1. tetragonal BaZrO3 (barium zirconate) (space group I4/mcm), Zr_i defect: DD-RSH-CAM (remark: further charges may be stable) trap level E_t − E_v (0/-) 5.16 eV, trap depth E_c − E_t (0/-) 0.66 eV, trap level E_t − E_v (-/2-) 5.49 eV, trap depth E_c − E_t (-/2-) 0.33 eV
2. orthorhombic Sc5TiPd6 (space group Immm): DFT (r2SCAN) reflectivity for light of wavelength 450 nm 25 %, reflectivity for light of wavelength 550 nm 36 %, reflectivity for light of wavelength 633 nm 59 %, reflectivity for light of wavelength 650 nm 61 %
3. NaNbS2 (space group P63/mmc): HSE06+SOC σ/τ (undoped, 600 K) 0.00015 ×10¹⁸ per Ω m s, σ/τ (undoped, 900 K) 0.011 ×10¹⁸ per Ω m s
4. tetragonal ZrPtCuSi2 (space group I-4m2): DFT (r2SCAN) magnitude of C_Q(Cu) 9.23 MHz, highest ν_NQR(Cu) 4.61 MHz
5. trigonal C8H2I3NO4Pb (space group P31): r2SCAN+rVV10 principal component of the electric field gradient at the lead site 9.02 ×10²¹ V/m², asymmetry parameter of the electric field gradient at Pb 0.94, principal component of the electric field gradient at the nitrogen site -7.44 ×10²¹ V/m², asymmetry parameter of the electric field gradient at N 0.43, magnitude of C_Q(N) 3.68 MHz, highest ν_NQR(N) 3.15 MHz
6. cubic Gd3Bi5O12 (space group I-43m), temp. 300 K: DFT (r2SCAN) 50% thermal conductivity accumulation frequency at 100 nm grain size 31 cm^-1, 90% thermal conductivity accumulation frequency at 100 nm grain size 180 cm^-1
7. InMo3Te3 (space group P63/m): r2SCAN+rVV10 percent change in lattice parameter a per 1% change in volume 0.48, linear strain along c (%) per 1% increase in volume 0.05
8. monoclinic TaNi3: HSEsol local spin moment on Ni 0.00 μB
9. YCoRh2C (space group P4/mmm): DFT (r2SCAN) principal component of the electric field gradient at the rhodium site -3.16 ×10²¹ V/m², asymmetry parameter of the electric field gradient at Rh 0.75, principal component of the electric field gradient at the carbon site -0.72 ×10²¹ V/m², asymmetry parameter of the electric field gradient at C 0.00
10. monoclinic AgNb2PS10 (space group C2/c): r2SCAN+rVV10 mean Bader charge on silver atoms 0.50 e, mean Bader charge on niobium atoms 1.71 e, mean Bader charge on phosphorus atoms 1.58 e, mean Bader charge on sulfur atoms -0.55 e
11. trigonal LaCuZnP2 (space group P3m1): DFT (r2SCAN) max. phonon frequency 344 cm^-1, highest LO phonon frequency at Γ 339 cm^-1, average phonon frequency ⟨ω⟩ 178 cm^-1, Θ_D from the first moment of the phonon DOS 342 K, largest frequency gap in the phonon band structure 41 cm^-1, zero-point energy (ZPE) 33.2 meV per atom
12. rhombohedral P4O9 (tetraphosphorus nonaoxide) (space group R-3c): hybrid DFT (HSE06) calculated minimum direct energy gap 7.00 eV, calculated energy gap including spin-orbit interaction 6.92 eV
13. cubic Cs2TaBr6(110) surface (space group Fm-3m), 15.1 Å thick: DFT (r2SCAN) workfunction 3.78 eV
14. Cu8Ga7SbO16 (space group C2/m): DFT (PBEsol) E_f -1.27 eV per atom
15. orthorhombic ZrVP(001) surface (space group Pnma), top layer Zr, then P: DFT (r2SCAN) workfunction 3.80 eV
16. monoclinic Ag2HgGeSe2S2 (space group C2): DFT (r2SCAN) G-modulus 14 GPa, E 39 GPa
17. AgBiF4 (space group P4/mmm), (101) surface, ending in F over F and AgBi: DFT (r2SCAN) height of occupied surface states above the valence-band maximum (VBM) 0.17 eV, isotropic part of the surface stress tensor (positive for tension) 0.8 N/m
18. trigonal Ba2SrSi6O12N2 (space group P-3): DFT (r2SCAN) average Bader volume of Ba 24.4 Å3, average Bader volume of Sr 18.3 Å3, average Bader volume of Si 2.9 Å3, average Bader volume of O 16.4 Å3, average Bader volume of N 15.1 Å3
19. monoclinic Ca3Cu3(AsO4)4 (space group P21/c): DFT (r2SCAN) cell volume per atom 13.2 Å³ per atom [experiment: volume = 12.87 Å³/atom (diffraction)]
20. monoclinic CaN2 (calcium diazenide) (space group C2/c): hybrid DFT (HSE06) maximum magnitude of the atomic-sphere moment μ(N) 0.28 μB
21. rhombohedral Ba2SrRu3O9 (space group R-3m), 3 GPa: DFT (PBEsol) cell volume per atom 12.8 Å³ per atom
22. monoclinic Y2(CN2)3 (yttrium carbodiimide) (space group C2/m), N_i defect: hybrid DFT (HSE06) trap level E_t − E_v (2+/+) 0.34 eV, trap depth E_c − E_t (2+/+) 3.23 eV, trap level E_t − E_v (+/0) 1.44 eV, trap depth E_c − E_t (+/0) 2.13 eV, trap level E_t − E_v (0/-) 2.06 eV, trap depth E_c − E_t (0/-) 1.51 eV
23. tetragonal AgHg2AlO4 (space group I-42m): DFT (r2SCAN) lowest zone-center optical phonon frequency (negative if imaginary) -35.02 cm^-1
24. tetragonal La2RhTl8 (space group P4/mmm): DFT (r2SCAN) ρλ figure of merit along the worst transport axis 26.5 ×10⁻¹⁶ Ω m²